Computed values

BaSrMgSb2 in Cmc21, n-type conduction
functional: HSE06 + spin-orbit coupling
S (900 K, doping 1e+18 cm⁻³): -494 μV K⁻¹
S (900 K, doping 1e+19 cm⁻³): -322 μV K⁻¹
S (900 K, doping 1e+20 cm⁻³): -146 μV K⁻¹

Ta3Si in P42/n, calculated at 300 K
functional: r2SCAN
phonon frequency below which 50% of the heat is carried for a grain size of 100 nm: 83 1/cm
phonon frequency below which 90% of the heat is carried for a grain size of 100 nm: 139 1/cm

Sc2CoRh in Fm-3m
functional: r2SCAN
unscreened plasma energy of the conduction electrons: 3.92 eV
ħω of the lowest plasmon: 11.60 eV
plasmonic FOM (−Re ε/Im ε) at 633 nm: 0.11
αs (opaque sample): 46 %
T_vis of a 10 nm film: 29 %
interband ε2 averaged over 800–2500 nm: 28

TlCuO in P4/nmm
functional: r²SCAN+U
ρ: 7.89 g/cc
E_compound − E_competing phases: 26 meV/atom

1T-tin disulfide
functional: rev-vdW-DF2
lowest optical phonon frequency at Γ (imaginary shown as negative): 194.2 1/cm
direction-averaged lattice contribution to the thermal conductivity at 300 K: 9.543 W/m-K
κph(300 K) perpendicular to the c axis: 13.30 W/m-K
average κL at 300 K (isotopically pure): 9.734 W/m-K
experiment: SnS2 (P-3m1): thermal conductivity = 3.45 W/(m K) (nanostructure, 16 nm, in the basal plane, 295 K, microfabricated thermoelectric measurement platform)

Y8C3Se4S in R-3m
functional: r2SCAN
remark: metallic, and in good metals electrons carry most of the heat
Pugh's ratio B/G: 1.42
longitudinal wave velocity: 5.92 km/s
transverse speed of sound: 3.56 km/s
average speed of sound: 3.94 km/s
Debye temperature θD: 427 K
minimum lattice thermal conductivity: 0.96 W/m-K

ThCr2Si2-type BaCo2As2 in I4/mmm
functional: r²SCAN + spin-orbit coupling
Co orbital magnetic moment (spin quantization axis along [1 −1 0]): 0.072 Bohr magnetons
Co orbital magnetic moment (spin quantization axis along [110]): 0.047 Bohr magnetons

Al35RuN36 in P3m1
functional: r2SCAN
ρ: 3.41 g/cc
cohesive energy: 5.76 eV atom⁻¹

KAgMgBr4 in P21/m
functional: r²SCAN+rVV10
hole mass along the b-axis: 2.2 m0
hole effective mass along a direction 6° from [10−1]: 14 m0
hole effective mass along a direction 21° from [101]: 22 m0

CuInGeSe4 in #82, Nd-for-In substitution, in the growth that favours it most
functional: r²SCAN+rVV10 with HSE06 band edges
formation energy for EF in the middle of the band gap: 1.81 eV

LaYPtGe in Amm2
functional: optB86b-vdW
V/N: 24 A^3/atom

BiZnPTe in R-3m, +0.5% (0001) biaxial strain
functional: rev-vdW-DF2
V/N: 26 A^3/atom